Computed values

[DFT-r2SCAN] orthorhombic Sc3S (scandium sulfide) (Cmcm, no. 63): compliances at 0 K (S11) = 7.31 1/TPa, compliances at 0 K (S22) = 10.6 1/TPa, compliances at 0 K (S33) = 9.44 1/TPa, compliances at 0 K (S12) = -1.99 1/TPa, compliances at 0 K (S13) = -2.21 1/TPa, compliances at 0 K (S23) = -2.46 1/TPa
[r2SCAN+rVV10] monoclinic AuWSe3 (gold tungsten selenide) (C2/m, no. 12): density = 9.22 g/cm³, energy above competing phases = 30 meV/atom, cohesive energy = 4.44 eV/atom, states at Fermi level = 0.02 per eV per atom
[DFT-HSE06] orthorhombic CsKAgSb (cesium potassium silver antimonide) (Ama2, no. 40), (110)-oriented surface, 10.2 Å slab: surface electron affinity = 1.29 eV
[DFT-r2SCAN] cubic LiTl3F6 (lithium thallium fluoride) (Fm-3m, no. 225): field gradient Vzz (Li) = 0.00 ×10²¹ V/m², field gradient Vzz (F) = 9.25 ×10²¹ V/m², field gradient's asymmetry (F) = 0.00
[DFT-r2SCAN] full-Heusler Fe2TiSi, for T = 300 K: cubic forces at classical thermal displacements percent of harmonic = 9, four phonon percent of heat carrying phonons scattering = 7, tunnelling percent of conductivity = 0.00
[r2SCAN and HSE06] tetragonal EuCuSF (P4/nmm, no. 129): electronic permittivity = 5.21, ionic permittivity = 7.99, refractive index = 2.28, birefringence = 0.278, reflectance below the gap = 0.153, electronic polarisability = 9.11 Å³ per formula unit
[DFT-r2SCAN] orthorhombic FeB2 (iron boride) (Pnma, no. 62), (110)-oriented surface, B termination above FeB: work function = 4.64 eV
[DFT-r2SCAN] La5O2NS4 (C2/m), at 600 K: lattice thermal conductivity within one 100 nm grain (a) = 1.2 W/(m K), lattice thermal conductivity within one 100 nm grain (b) = 1.9 W/(m K), lattice thermal conductivity within one 100 nm grain (c) = 0.86 W/(m K)
[r2SCAN+U] monoclinic MnGe2F6 (P2_1/c, no. 14): shear modulus = 9.9 GPa, Young's modulus = 24.2 GPa, Poisson ratio = 0.22, density = 3.50 g/cm³, hydrostatic bulk modulus = 9.8 GPa, universal anisotropy index = 4.2
[r2SCAN+rVV10] hexagonal HfMoNi6 intermetallic (P-6m2, no. 187): volume = 11.9 Å³/atom
[r2SCAN+rVV10 shifted to the HSE06 gap] triclinic C12H18Cl4N2OZn (P-1, no. 2): refractive index at long wavelengths = 1.72, electronic permittivity = 2.96, refractive index at 589 nm = 1.75, birefringence at long wavelengths = 0.214, birefringence at 589 nm = 0.237, Abbe number = 31
[DFT-r2SCAN] orthorhombic MgZnAl4 intermetallic (Pmmm, no. 47): interband ε2 (0.5 eV) = 137, interband ε2 (0.75 eV) = 77, interband ε2 (1 eV) = 52, interband ε2 (1.25 eV) = 38, interband ε2 (1.5 eV) = 35, interband ε2 (2 eV) = 28
[DFT-r2SCAN] Ca3Pd4Si4 (Immm): shear modulus = 39.1 GPa, Young's modulus = 103 GPa, Poisson ratio = 0.32, density = 5.15 g/cm³, hydrostatic bulk modulus = 91.5 GPa, universal anisotropy index = 0.22
[r2SCAN+rVV10] triclinic Na4CdO3 (sodium cadmium oxide) (P-1, no. 2): density = 3.56 g/cm³, energy above competing phases = 30 meV/atom, cohesive energy = 3.16 eV/atom
[DFT-r2SCAN] hexagonal TmPtIn intermetallic (P-62m, no. 189): phonon-limited resistivity at 300 K = 39.0 μΩ cm
[DFT-HSE06] AcAgSeS (R-3m): calculated band gap = 2.33 eV
[MS2] orthorhombic Bi2WO6 (Pca2_1, no. 29): energy of formation = -1.71 eV/atom; vs observed: formation enthalpy -1441 kJ/mol, or -1.659 eV/atom (oxide-melt solution calorimetry)
[r2SCAN+rVV10] tetragonal DyAgTe2 (dysprosium silver telluride) (P-42_1m, no. 113), for T = 300 K: frequency below which heat is carried (50%) = 23 cm-1, frequency below which heat is carried (90%) = 77 cm-1
[DFT-r2SCAN] pyrochlore Cd2Nb2O7: energy of formation = -2.35 eV/atom
[DFT-r2SCAN] tetragonal NiIr3 intermetallic (P4/mmm, no. 123): bulk modulus = 324 GPa
[SOGGA] hexagonal AsTeF (P6_3mc, no. 186): static permittivity = 111.7
[DFT-r2SCAN] triclinic SnBGe10 (P1, no. 1), dopant pair: middle: lattice constant a = 8.291 Å, lattice constant b = 8.393 Å, lattice constant c = 9.103 Å, shortest distance between the two B atoms = 3.440 Å
[DFT-r2SCAN] ZnInON (Pca21): elastic constant (C44) = 42.1 GPa, elastic constant (C55) = 46.4 GPa, elastic constant (C66) = 47.5 GPa
[DFT-r2SCAN] MgCoAlO4 (Imma): volume = 9.4 Å³/atom